DFT results

scheelite-type HfSiO4 [#88] by DFT (r2SCAN) => electronic part of the relative permittivity (ε_el) 4.02, frequency of the softest optical mode at the Brillouin-zone center 152 cm^-1, highest zone-centre vibrational frequency including the LO shift 1026 cm^-1; vs lab value: HfSiO4 (phase not stated): electronic permittivity = 3.8
nitratine (NaNO3) [R-3c] by DFT (r2SCAN) => electronic part of the relative permittivity (ε_el) 2.21, minimum optical vibrational frequency 64 cm^-1, highest zone-centre vibrational frequency including the LO shift 1487 cm^-1, inverse effective dielectric constant (1/ε_∞ − 1/ε_0) 0.264
PdZrSe2 [#156] by DFT (r2SCAN) => electronic part of the relative permittivity (ε_el) 20.30, frequency of the softest optical mode at the Brillouin-zone center 90 cm^-1, highest zone-centre vibrational frequency including the LO shift 226 cm^-1, average transverse effective charge of palladium -0.70 e, maximum principal refractive index n_max 4.86
Na6ZrO5 [#107] by DFT (r2SCAN) => electronic part of the relative permittivity (ε_el) 2.95, frequency of the softest optical mode at the Brillouin-zone center 124 cm^-1, highest zone-centre vibrational frequency including the LO shift 657 cm^-1
skutterudite Sn3Ir2Te3 by DFT (r2SCAN) => electronic part of the relative permittivity (ε_el) 16.05
NaAuBr4 [#140] by DFT (r2SCAN) => electronic part of the relative permittivity (ε_el) 5.41
PbS [#63] by DFT (r2SCAN) => electronic part of the relative permittivity (ε_el) 12.10; vs lab value: PbS (Fm-3m): electronic permittivity = 17 (infrared refractive index)
rhombohedral K2Sn2O3 [#166] by DFT (r2SCAN) => electronic part of the relative permittivity (ε_el) 4.63, minimum optical vibrational frequency -47 cm^-1, highest zone-centre vibrational frequency including the LO shift 756 cm^-1
half-Heusler ScPtSb [F-43m] by DFT (r2SCAN) => electronic part of the relative permittivity (ε_el) 15.98, frequency of the softest optical mode at the Brillouin-zone center 154 cm^-1, highest zone-centre vibrational frequency including the LO shift 236 cm^-1
Pb3O4 [P42/mbc] by DFT (r2SCAN) => electronic part of the relative permittivity (ε_el) 5.26, frequency of the softest optical mode at the Brillouin-zone center 33 cm^-1, highest zone-centre vibrational frequency including the LO shift 561 cm^-1
AlOCl [#59] by HSE06+D3 => electronic part of the relative permittivity (ε_el) 2.93, frequency of the softest optical mode at the Brillouin-zone center 127 cm^-1, highest zone-centre vibrational frequency including the LO shift 832 cm^-1
BiSbF6 [#6] by DFT (r2SCAN) => electronic part of the relative permittivity (ε_el) 3.02, frequency of the softest optical mode at the Brillouin-zone center 62 cm^-1, highest zone-centre vibrational frequency including the LO shift 574 cm^-1, average polar-mode frequency ⟨ω⟩ 107 cm^-1
HfMo2O8 [#119] by DFT (r2SCAN) => electronic part of the relative permittivity (ε_el) 4.04, frequency of the softest optical mode at the Brillouin-zone center 51 cm^-1, highest zone-centre vibrational frequency including the LO shift 991 cm^-1
Na3Sc(BO3)2 [#14] by DFT (r2SCAN) => electronic part of the relative permittivity (ε_el) 2.80, frequency of the softest optical mode at the Brillouin-zone center 29 cm^-1, highest zone-centre vibrational frequency including the LO shift 1395 cm^-1, average polar-mode frequency ⟨ω⟩ 130 cm^-1
ZrCl4 [P2/c] by DFT (r2SCAN) => electronic part of the relative permittivity (ε_el) 3.27
KInO2 [#122] by DFT (r2SCAN) => electronic part of the relative permittivity (ε_el) 3.33, frequency of the softest optical mode at the Brillouin-zone center 97 cm^-1, highest zone-centre vibrational frequency including the LO shift 653 cm^-1, average polar-mode frequency ⟨ω⟩ 145 cm^-1
Lu3Ge2F17 [#2] by DFT (r2SCAN) => electronic part of the relative permittivity (ε_el) 2.18, frequency of the softest optical mode at the Brillouin-zone center 43 cm^-1, highest zone-centre vibrational frequency including the LO shift 697 cm^-1
RbBiSbF7 [#4] by DFT (r2SCAN) => electronic part of the relative permittivity (ε_el) 2.53, frequency of the softest optical mode at the Brillouin-zone center 29 cm^-1, highest zone-centre vibrational frequency including the LO shift 564 cm^-1, ω_min of the polar optical modes 29 cm^-1, zero-frequency birefringence 0.67
LiLuTe2 [#156] by DFT (r2SCAN) => electronic part of the relative permittivity (ε_el) 6.48
KMgAs [P63/mmc] by DFT (r2SCAN) => electronic part of the relative permittivity (ε_el) 6.15
NaAlO2 [#122] by DFT (r2SCAN) => electronic part of the relative permittivity (ε_el) 2.52, minimum optical vibrational frequency 145 cm^-1, highest zone-centre vibrational frequency including the LO shift 918 cm^-1, inverse effective dielectric constant (1/ε_∞ − 1/ε_0) 0.242
LiBeGe2P [P3m1] by DFT (r2SCAN) => electronic part of the relative permittivity (ε_el) 13.09, frequency of the softest optical mode at the Brillouin-zone center 123 cm^-1, highest zone-centre vibrational frequency including the LO shift 541 cm^-1, inverse effective dielectric constant (1/ε_∞ − 1/ε_0) 0.0130
NaSnN [P63mc] by DFT (r2SCAN) => electronic part of the relative permittivity (ε_el) 7.35, frequency of the softest optical mode at the Brillouin-zone center 38 cm^-1, highest zone-centre vibrational frequency including the LO shift 539 cm^-1
SrBi2Al2O7 [#139] by DFT (r2SCAN) => electronic part of the relative permittivity (ε_el) 5.51, minimum optical vibrational frequency -113 cm^-1, highest zone-centre vibrational frequency including the LO shift 759 cm^-1
LiScMg2Si2 [#115] by DFT (r2SCAN) => electronic part of the relative permittivity (ε_el) 13.06
BeB2Se4 [#82] by DFT (r2SCAN) => electronic part of the relative permittivity (ε_el) 7.04, frequency of the softest optical mode at the Brillouin-zone center 140 cm^-1, highest zone-centre vibrational frequency including the LO shift 645 cm^-1, inverse effective dielectric constant (1/ε_∞ − 1/ε_0) 0.0213
Na2AgAs [#63] by DFT (r2SCAN) => electronic part of the relative permittivity (ε_el) 9.50, frequency of the softest optical mode at the Brillouin-zone center 63 cm^-1, highest zone-centre vibrational frequency including the LO shift 255 cm^-1, average polar-mode frequency ⟨ω⟩ 111 cm^-1
Bi2Sn2Se5 [#12] by DFT (r2SCAN) => electronic part of the relative permittivity (ε_el) 20.36
Rb2Sn2O3 [#166] by DFT (r2SCAN) => electronic part of the relative permittivity (ε_el) 4.44, frequency of the softest optical mode at the Brillouin-zone center 59 cm^-1, highest zone-centre vibrational frequency including the LO shift 730 cm^-1
B2O3 [P32] by DFT (r2SCAN) => electronic part of the relative permittivity (ε_el) 2.92, minimum optical vibrational frequency 90 cm^-1, highest zone-centre vibrational frequency including the LO shift 1430 cm^-1, negative-permittivity bandwidth in the 770–1250 cm⁻¹ range 180 cm^-1
Na2Sb(AsF6)F6 [#147] by DFT (r2SCAN) => electronic part of the relative permittivity (ε_el) 1.86, frequency of the softest optical mode at the Brillouin-zone center 58 cm^-1, highest zone-centre vibrational frequency including the LO shift 743 cm^-1
Rb2NaSc(BO3)2 [#164] by hybrid DFT (HSE06) => electronic part of the relative permittivity (ε_el) 2.88, frequency of the softest optical mode at the Brillouin-zone center 83 cm^-1, highest zone-centre vibrational frequency including the LO shift 1331 cm^-1